Within r²SCAN+rVV10, KLiPdSb2 (No. 63) is found to have an average volume per atom of 25.7 Å^3/atom.

Zr3Nb2O10 (No. 12) (-2.4% uniaxial strain parallel to [100]) was studied in PBEsol, where its average volume per atom equals 10.5 Å^3/atom.

Ba2SrWO6 (No. 14) was studied in PBEsol, where its average volume per atom equals 15.5 Å^3/atom.

Within r²SCAN+rVV10, YSbO2I2 (No. 8) is found to have an average volume per atom of 24.0 Å^3/atom.

TlAs2O6 (P-31m) was studied in r2SCAN, where its average volume per atom equals 12.7 Å^3/atom.

As measured, GaP (F-43m) has a volume of 20.24 Å³/atom (diffraction). cubic GaP was studied in PBE, where its average volume per atom equals 21.3 Å^3/atom.

Within r2SCAN, CoPd3Sn4 (No. 6) is found to have an average volume per atom of 18.9 Å^3/atom.

Within PBEsol, ZnSiN2 (No. 166) (-3% uniaxial strain parallel to [1-100]) is found to have an average volume per atom of 8.4 Å^3/atom.

Within r2SCAN, Y3Co2Si3 (No. 63) is found to have an average volume per atom of 18.3 Å^3/atom.

Within LDA, KSnBi (P63mc) is found to have an average volume per atom of 35.7 Å^3/atom.

Ba2HfSnO6 (P4/mmm) was studied in HSE06, where its average volume per atom equals 14.3 Å^3/atom.

Within r²SCAN+rVV10, RbH2SBr (No. 51) is found to have an average volume per atom of 26.7 Å^3/atom.

ε-CoSi was studied in LDA, where its average volume per atom equals 10.3 Å^3/atom.

LiScSe2 (No. 227) was studied in r²SCAN+rVV10, where its average volume per atom equals 20.3 Å^3/atom.

Rh2CdIn (No. 123) was studied in r2SCAN, where its average volume per atom equals 16.3 Å^3/atom.

Measurements on CaCd2P2 (P-3m1) find a volume of 22.28 Å³/atom (diffraction). Within PET-OMat-S (machine-learned potential), CaCd2P2 (No. 164) is found to have an average volume per atom of 22.8 Å^3/atom.

Within PET-OMAD-S (machine-learned potential), IrAl2 (No. 123) is found to have an average volume per atom of 16.9 Å^3/atom.

When TiO2 (P42/mnm) is measured, the volume is 10.41 Å³/atom (diffraction). TiO2-II was studied in GFN1-xTB (tight binding), where its average volume per atom equals 9.2 Å^3/atom.

When PbTe (Fm-3m) is measured, the volume is 29.18 Å³/atom (diffraction). rocksalt PbTe was studied in WC, where its average volume per atom equals 33.8 Å^3/atom.

Within r2SCAN, Sc2RhIr (No. 123) is found to have an average volume per atom of 16.6 Å^3/atom.

Within r2SCAN, Nd2Au3Sn6 (No. 107) is found to have an average volume per atom of 25.2 Å^3/atom.

Within r2SCAN, Ba4RhPt3 (No. 164) is found to have an average volume per atom of 30.1 Å^3/atom.

Within r2SCAN, LiAgAl2Se4 (No. 82) is found to have an average volume per atom of 23.9 Å^3/atom.

In the lab, Li2RhGa (F-43m) shows a volume of 13.72 Å³/atom (diffraction). Within PET-OMAD-S (machine-learned potential), Li2RhGa (F-43m) is found to have an average volume per atom of 12.9 Å^3/atom.

In the lab, CaC2 (P-1) shows a volume of 16.32 Å³/atom (diffraction). Within LDA, CaC2-I (I4/mmm) is found to have an average volume per atom of 14.8 Å^3/atom.

Measurements on SrZn5 (Pnma) find a volume of 19.59 Å³/atom (diffraction). Within PBEsol+D3(BJ), SrZn5 (No. 191) is found to have an average volume per atom of 16.9 Å^3/atom.

Within r²SCAN+rVV10, NaBaCuO3 (No. 63) is found to have an average volume per atom of 14.2 Å^3/atom.

Within r²SCAN+rVV10, KBr2Cl (No. 11) is found to have an average volume per atom of 34.4 Å^3/atom.

UHTe (No. 129) was studied in PBE, where its average volume per atom equals 19.7 Å^3/atom.

Within r²SCAN+rVV10, PtI3Br (No. 9) is found to have an average volume per atom of 34.0 Å^3/atom.

Rb2NbOBr5 (No. 107) was studied in r2SCAN, where its average volume per atom equals 32.6 Å^3/atom.

Experiment gives unstrained MgO (Fm-3m) a volume of 9.35 Å³/atom (300 K, diffraction). Within rigid-ion Morse (force field), MgO (No. 225) (-3% uniaxial strain parallel to [111]) is found to have an average volume per atom of 9.4 Å^3/atom.